1. IrCoGeO₆ in P-31m: r²SCAN volume per atom 9.4 Å³/atom
2. SnGe3C6 in I-4m2: GFN1-xTB (tight binding) bulk modulus K 194 GPa
3. SrNi₃Au₂ in P6/mmm: HSE calculated energy band gap 0.00 eV
4. Hg4SSeTe2 in I-42m, -2.4% uniaxial strain along [110]: PET-OMat-S+D3(BJ) (machine-learned potential) (remark: without LO-TO splitting) maximum zone-center phonon frequency (no LO-TO splitting) 235 1/cm
5. ordered W₀.₅Mo₀.₅O₃ (001) in P2₁/c: r²SCAN+rVV10 VBM depth below vacuum (semi-local functional) 8.74 eV, surface electron affinity at the semilocal level 7.33 eV
6. BaAu₅ in P6/mmm: r²SCAN DOS at the Fermi level 0.48 per eV per atom
7. copper tungsten sulfide (001)/strontium titanate (100) heterojunction: r²SCAN+rVV10 with HSE06 band edges valence band offset of the film with respect to the substrate 0.0372 eV, conduction band offset of the film with respect to the substrate -0.996 eV
8. luzonite-type In₀.₂₅Ga₀.₇₅N, at 600 kelvin: r²SCAN heat-carrier mean free path (median) 79 nm, κ-weighted median phonon speed 3.4 km s⁻¹, thermal-conductivity-weighted median phonon lifetime 21 ps
9. Cu₂HfSe₃ in C2/m: r²SCAN low-frequency dielectric constant 14.6
10. bismuth antimonate in Cm: r²SCAN+D3(BJ) low-frequency dielectric constant 15.4; vs measured: BiSbO4 (C2/c): static permittivity = 19.3 (powder, microwave dielectric measurement)
11. HfPd₇Ga₂ in I4/mmm: r²SCAN R(450 nm) 59 %, R(550 nm) 60 %, R(633 nm) 59 %, R(650 nm) 59 %
12. La2Ga2Te in R-3m, (10-11) surface, ending in La over Ga: r²SCAN+rVV10 WF 2.64 eV
13. Ba₄Bi₂O₉ (10-2) in P-1, outermost layer O, subsurface 2 O, from the bulk band edges: HSE surface ionization potential 5.26 eV
14. SrIn₃Ga in I4mm: r²SCAN average QTAIM atomic volume of Sr 22.0 Å^3, average QTAIM atomic volume of In 29.1 Å^3, average QTAIM atomic volume of Ga 25.2 Å^3
15. delafossite YbAgO₂: HSE calculated minimum direct energy gap 3.99 eV
16. Sr₆Mg₂N in Fm-3m: r²SCAN nitrogen 2p occupation number per atom 4.9, centroid of the occupied N 2p PDOS (E_F = 0) -2.48 eV